MoNi4 (I4/m)
functional: DFT-r2SCAN
average interband contribution to Im(ε) in the 800–2500 nm range: 52

YCuS2 (P212121)
functional: DFT-r2SCAN
electronic part of the relative permittivity (εel): 7.80
ε_ionic: 8.76
index of refraction: 2.79
birefringence magnitude: 0.201
electronic zero-frequency reflectivity R(0): 0.223
electronic contribution to the polarizability: 13.3 Å³ per formula unit

Re2SSeTe2 (P-1)
functional: HISS
effective mass of electrons: 1.45 m₀

LiTi2(PO4)3 (R-3c)
functional: DFT-r2SCAN
electron effective mass in the ab plane: 16 m₀
effective mass of electrons along the crystallographic c axis: 11 m₀

orthorhombic CaMnO3
functional: DFT-HSE06
calculated minimum direct energy gap: 2.64 eV
density: 4.67 g/cc
energy above the lowest-energy combination of other phases: 30 meV/atom
measured: band gap = 1.55 eV (onset of optical conductivity)

Co3Ir4 (I4/mmm)
functional: DFT-PBEsol
remark: doubtful
density of states N(E) averaged over approximately EF ± 0.2 eV: 1.165 states/eV per atom

ZnBeS2 (Pmc21), electrons
functional: HSE06 + SOC
Seebeck coefficient at 900 K and a carrier concentration of 1e+18 cm⁻³: -688 μV/K
Seebeck coefficient at 900 K and a carrier concentration of 1e+19 cm⁻³: -490 μV/K
Seebeck coefficient at 900 K and a carrier concentration of 1e+20 cm⁻³: -298 μV/K
Seebeck coefficient at 900 K and a carrier concentration of 1e+21 cm⁻³: -142 μV/K

fluorite-type SrCl2 (Fm-3m), (211) surface
functional: DFT-r2SCAN
surface energy: 0.3 J/m^2

Tl2HfBr6 (C2/m)
functional: DFT-PBEsol
calculated Eg^dir: 2.902 eV

Ag(111)/MoSi-terminated Mo5Si3(110)
functional: r²SCAN+rVV10
work of separation: 2.67 J/m^2
work of adhesion Wad (at most 2γ_metal): 2.48 J/m^2
θc: 0 deg
interface spacing: 2.12 Å

Cu2CdGeTe2Se2 (Fmm2)
functional: GW (G0W0 from HSE06)
QP weight at the VBM: 0.74
renormalisation factor Z at the conduction-band minimum: 0.77

MgMn3Pd6 (P-1)
functional: DFT-r2SCAN
mean Bader charge on magnesium atoms: 1.59 e
mean Bader charge on manganese atoms: 0.83 e
mean Bader charge on palladium atoms: -0.68 e

MgO, N_O-N_O complex
functional: DFT-r2SCAN
binding energy (> 0 is attractive) for (N_O-N_O)³⁺ from N_O⁺ + N_O²⁺: 3.75 eV
binding energy (> 0 is attractive) for (N_O-N_O)²⁺ from N_O⁺ + N_O⁺: 2.20 eV
binding energy (> 0 is attractive) for (N_O-N_O)⁻ from N_O⁻ + N_O⁰: 0.54 eV
binding energy (> 0 is attractive) for (N_O-N_O)²⁻ from N_O⁻ + N_O⁻: -0.53 eV

Y2Ir3Ge4 (Cmce)
functional: DFT-r2SCAN
yttrium 4d density of states at the Fermi energy per eV per yttrium atom: 0.40
iridium 5d density of states at the Fermi energy per eV per iridium atom: 0.38
germanium 4s density of states at the Fermi energy per eV per germanium atom: 0.021
germanium 4p density of states at the Fermi energy per eV per germanium atom: 0.24

Sc2MnCuSi4 (Amm2), using the Sc2MnCuGa4 cell parameters
functional: GAM
density of states N(E) averaged over approximately EF ± 0.2 eV: 0.597 states/eV per atom
spin polarisation of the electronic states near the Fermi level: -2.31 %
largest atomic spin magnetic moment: 2.229 μ_B

(1 0 0)-oriented HfNiCuIn surface (F-43m), terminated by HfIn over NiCu and, on the other side, terminated by NiCu over HfIn
functional: DFT-r2SCAN
surface energy averaged over both terminations: 2.03 J/m^2
mean tensile surface stress averaged over in-plane directions: 2.5 N/m